First-principles data

diamond cubic tin
functional: r²SCAN
atomic volume: 35.4 Å³/atom
expt.: volume 34.19 Å³/atom (diffraction)

calcium iodide (space group Pnnm, #58)
functional: GGA-PBEsol
atomic volume: 39.9 Å³/atom